First-principles data

Task: estimate the r2SCAN result for Sr2V2O7 [P-1] (at 300 K).
Answer: third-order anharmonic force in classically sampled thermal configurations as a percent of the harmonic force 15, percent of heat-carrying phonon scattering due to four-phonon processes 16 and coherence contribution to lattice thermal conductivity in percent 21

Q: What does r2SCAN give for BiInNbO₆ (bismuth indium niobium oxide) [No. 102]?
A: The interband part of Im ε(ω) at a photon energy of 3 eV is 3.5 and the interband part of Im ε(ω) at a photon energy of 5 eV is 7.8.

When unstrained GeTe (Fm-3m) is measured, the volume is 27.27 Å³/atom (diffraction).
Q: What does r2SCAN give for α-germanium(II) telluride (uniaxially strained by +2% along [112̄0])?
A: The atomic volume is 28.1 Å³ per atom.

Q: What does r2SCAN+rVV10 give for La₆RuBi₂ intermetallic [No. 189]?
A: The D(E_F) is 0.75 per eV per atom.

Q: What does r2SCAN give for MgTiPdIn [P4mm]?
A: The EFG tensor eigenvalue V_zz for Mg is 0.20 ×10²¹ V/m², the electric field gradient asymmetry η at the magnesium nucleus is 0.00, the magnitude of the Mg quadrupole coupling constant is 0.953 MHz, the highest pure quadrupole resonance frequency of magnesium is 0.286 MHz, the EFG tensor eigenvalue V_zz for Ti is 1.08 ×10²¹ V/m² and the electric field gradient asymmetry η at the titanium nucleus is 0.00.

Q: What does r2SCAN+rVV10 give for C₆H₄S₄ [No. 14]?
A: The E_above_hull is 290 meV per atom, the cohesive energy E_c is 4.65 eV atom⁻¹ and the crystal density is 1.80 g/cm^3.

In the lab, SrI2·6H2O (P321) shows a formation enthalpy of -571.2 kcal/mol for SrI2(H2O)6 (single crystal, 298 K).
Task: estimate the r2SCAN+rVV10 result for SrI₂·6H₂O [No. 150].
Answer: heat of formation -1.23 eV atom⁻¹

Q: What does r2SCAN give for BaSrMgBi₂ intermetallic [No. 36] (remark: signs depend on the cell's orientation)?
A: The d32 (SHG) is 21.1 pm/V, the d33 (SHG) is -16.3 pm/V and the d31 (SHG) is -4.55 pm/V.

Q: What does r2SCAN give for Cr₂Mn₃In intermetallic [No. 123]?
A: The crystal density is 8.617 g/cm^3, the mean nearest-neighbor separation is 2.439 Å, the length of lattice vector a is 2.843 Å, the c lattice constant is 9.147 Å and the average bond length from In to its 14 closest atoms is 2.858 Å.

Q: What does r2SCAN+U give for MnOsSb2O6 [P21/c]?
A: The EFG tensor eigenvalue V_zz for Mn is 4.62 ×10²¹ V/m², the electric field gradient asymmetry η at the manganese nucleus is 0.92, the magnitude of the Mn quadrupole coupling constant is 36.8 MHz, the highest pure quadrupole resonance frequency of manganese is 9.87 MHz, the EFG tensor eigenvalue V_zz for Sb is -26.5 ×10²¹ V/m² and the electric field gradient asymmetry η at the antimony nucleus is 0.50.

Experimentally, HfNCl (R-3m) has a band gap of 3.5 eV (β, indirect, approximate).
Task: estimate the LDA (VWN) result for β-hafnium chloronitride.
Answer: calculated band-gap energy 2.22 eV

Task: estimate the HISS result for Mn4Rh4Ir3RuSi4 [P-43m].
Answer: total magnetic moment per atom 1.20 μB per atom